Computed values

At the r2SCAN meta-GGA level, Hf2BeB3 [P-6m2] shows a magnetization M of 0.00 μ_B/atom.
At the AM05 level, Au2NiIn [I4/mmm] shows a near-Fermi-level density of states (DOS, window half-width ≈ 0.2 eV) of 0.497 states/eV per atom and a ⟨vF⟩ of 7.573 10⁵ m/s.
At the r2SCAN meta-GGA level, Y3MgAl8 [R3m] shows a 4d-projected electron count per Y site in the occupied bands of 2.3, an occupied Y 4d band center relative to the Fermi level of -1.94 eV, a 3p-projected electron count per Al site in the occupied bands of 2.3 and an occupied Al 3p band center relative to the Fermi level of -3.28 eV.
According to r²SCAN+rVV10, SrLaCuTe2Se [Cmcm] has a calculated minimum direct band gap with spin-orbit coupling of 1.34 eV.
At the r²SCAN+rVV10 level, LaPTe [Pnma] shows a lanthanum electric field gradient (Vzz) of -2.70 ×10²¹ V/m², an EFG asymmetry parameter η at the La site of 0.00, an absolute value of eQV_zz/h at the lanthanum nucleus of 13.5 MHz, a La NQR frequency ν_NQR (highest line) of 2.89 MHz, a phosphorus electric field gradient (Vzz) of -12.9 ×10²¹ V/m² and an EFG asymmetry parameter η at the P site of 0.56.
At the r²SCAN+U level, FePdSbO6 [P-31c] (temperature: 600 K) shows a lattice contribution to the thermal conductivity parallel to a of 6.4 W m-1 K-1, a κL,b of 6.4 W m-1 K-1 and a c-axis phonon thermal conductivity kph of 5.0 W m-1 K-1.
According to GW (G0W0@r²SCAN), HgI [I4/mmm] has a calculated bandgap energy of 3.00 eV. As measured, HgI (I4/mmm) has a band gap of 2.37 eV (at 300 K, by optical absorption, on a single crystal).
At the r2SCAN meta-GGA level, AlVO4-type AlPO4 [P-1] shows a volume per atom of 10.2 Å³/atom. When AlPO4 (P3121) is measured, the volume is 12.89 Å³/atom (diffraction).
According to r2SCAN meta-GGA, the neutral point defect v_Mg in ordered Mg0.5Cd0.5O [R-3m] (magnesium-rich environment) (remark: ends as Cd on Mg's site beside a vacancy of Cd) has an E_form of 8.45 eV.
According to r2SCAN meta-GGA, YZn2Ga2 [I4/mmm] has a shear modulus μ of 44.4 GPa, an elastic modulus of 114 GPa, a Poisson's ratio σ of 0.28, a crystal density of 6.65 g/cm³, a bulk modulus of elasticity of 85.9 GPa and a universal anisotropy factor AU of 0.25.
According to r²SCAN+U, FeAlTiO5 [Cmc21] has a second-order elastic constant C11 of 347 GPa, a second-order elastic constant C12 of 166 GPa, a second-order elastic constant C13 of 138 GPa, a second-order elastic constant C22 of 337 GPa, a second-order elastic constant C23 of 100 GPa and a second-order elastic constant C33 of 324 GPa.
At the HSE06+SOC level, mobile electrons in Bi3Te2S [P-3m1] shows a Seebeck coefficient S at T = 600 K and doping concentration 1e+20 cm⁻³ of -45 μV/K.
According to HSE06 hybrid DFT, Ga2B5As2Sb5 [R3m] has a near-Fermi-level density of states (DOS, window half-width ≈ 0.4 eV) of 0.104 states/eV per atom.
At the r²SCAN with hybrid band edges level, Si0.8Be0.2O1.8/4H-SiC (remark: a learned potential made the glass) shows a ΔEv (barrier for holes from 4H-SiC into Si0.8Be0.2O1.8) of 3.393 eV.
According to r2SCAN meta-GGA, Tl2Pt(CN)4 [P21/c] has a thallium electric field gradient (Vzz) of -2.21 ×10²¹ V/m² and an EFG asymmetry parameter η at the Tl site of 0.84.
At the HSE06 hybrid DFT level, bismuthinite (Bi2S3) shows a volume per atom of 26.3 Å³/atom. When Bi2S3 (Pnma) is measured, the volume is 25.36 Å³/atom (diffraction).